r2SCAN+rVV10 gives SrSbSe2F [P4/nmm] a formation energy of -1.92 eV per atom.
PBE predicts that yttrium mercury fluoride (Y2HgF7) [#2] has a volume of 15.1 Å³ per atom.
SevenNet-l3i5 (machine-learned potential) gives zirconium vanadium nitride (ZrVN2) [#164] (under biaxial strain of -4.5% in the (0001) plane) a lowest optical phonon at the zone centre (negative if imaginary) of 148.3 cm⁻¹.
r2SCAN gives ilmenite-type TiSnO3 [R-3] a volume of 16.1 Å³ per atom.
PBEsol, harmonic predicts that PrAuSb2 [P4/nmm] has a top of the phonon spectrum by PBEsol of 162 cm⁻¹, a most imaginary phonon (negative, or 0 if there is none) by PBEsol of 0 cm⁻¹, a lowest optical phonon at Γ (negative if imaginary) by PBEsol of 41 cm⁻¹, a mean frequency of Sb's vibrations by PBEsol of 107 cm⁻¹, a root-mean-square displacement of Sb along one axis at 298 K by PBEsol of 0.097 Å and a root-mean-square displacement of Sb along one axis at 0 K by PBEsol of 0.039 Å.
r2SCAN predicts that manganese iron iridium boride (Mn2Fe2Ir4B) [#123] has a density of 14.15 g/cm³, an energy above competing phases of 153 meV/atom, a cohesive energy of 5.79 eV/atom and a states at Fermi level of 0.42 per eV per atom.
PBEsol+DMFT at 600 K with a fixed double counting predicts that manganese nickel arsenide (MnNiAs) [#62] (double counting: fixed, kelvin: 600) has a magnetic ions' share of the states at the poorer edge of the gap by DMFT, taken as 0 if there is no gap or a wide band sets it of 0.0 %.
r2SCAN+rVV10 gives alpha-ThSi2 (ISPIN = 1) a density of 7.83 g/cm³, a cohesive energy of 5.99 eV/atom and a states at Fermi level of 0.679 per eV per atom. In the lab, ThSi2 (α, I41/amd) shows a density of 7.96 g/cm³.
r2SCAN+rVV10 gives MgTiRhGa [F-43m] a computed band gap of 0.92 eV.
r2SCAN predicts that Al1 B1 Ca1 O4 [#174] has a volume of 10.5 Å³ per atom. When Al1 B1 Ca1 O4 (Ccc2) is measured, the volume is 12.89 Å³/atom (diffraction).
r2SCAN+D4 gives Bi1 F8 Sb1 [#11] a density of 5.52 g/cm³ and an energy above competing phases of -32 meV/atom.
PBE0@PBE predicts that ordered Mg0.5Cd0.5S [#156] (+3% uniaxial deformation along [0001]) has a computed band gap of 3.57 eV.
r2SCAN gives BaAgCu3Se3 [Cmcm] a magnetic moment of 0.00 μB per atom.
r2SCAN predicts that intermetallic ZrPt2Zn [#225] has a density of 13.70 g/cm³, a cohesive energy of 5.53 eV/atom and a states at Fermi level of 0.46 per eV per atom.
HSEsol gives Cs2BiInBr6 [P21/c] a formation energy of -1.28 eV per atom.
r2SCAN predicts that dolomite-type BaSn(BO3)2 has an electronic permittivity of 3.05.
PBEsol gives A-type La2O3 (at 7.5 GPa) a lowest optical phonon at the zone centre (negative if imaginary) of 114.2 cm⁻¹, a mean lattice thermal conductivity at 300 K of 9.427 W/(m K), a lattice thermal conductivity across the c axis at 300 K of 8.858 W/(m K), a lattice thermal conductivity along the c axis at 300 K of 10.56 W/(m K) and a mean lattice thermal conductivity at 300 K with a single isotope of each element of 9.430 W/(m K).
r2SCAN predicts that Cu2Te [C2/m] has a density of 7.14 g/cm³, a cohesive energy of 3.42 eV/atom and a states at Fermi level of 0.228 per eV per atom. Measurements on Cu2Te (phase not stated) find a density of 7.27 g/cm³ and a cohesive energy of 3.18 eV per atom (heats of formation).
r2SCAN predicts that the (10-10) facet of beta-Nb2N (9.1 Å thick film) has a work function of 3.82 eV.
r2SCAN predicts that intermetallic Zr2Ni3Pt3 [#187] has a resistivity at 300 K of a square wire 8 nm wide in r2SCAN of 37.0 μΩ cm.
PBE predicts that intermetallic K2Au [#225] has a magnetic moment of 0.17 μB per atom.
r2SCAN, from the optical spectrum gives cesium platinum phosphide (CsPt2P2) [#139] a plasma energy of the free electrons of 5.07 eV.
PBE gives Mg11Bi8 [P3m1] a volume of 29.2 Å³ per atom.
PBEsol with the coupling to phonons gives lanthanum thorium beryllium silicide (LaThBe4Si4) [#123] a Sommerfeld coefficient γ of 14.82 mJ/(mol K²).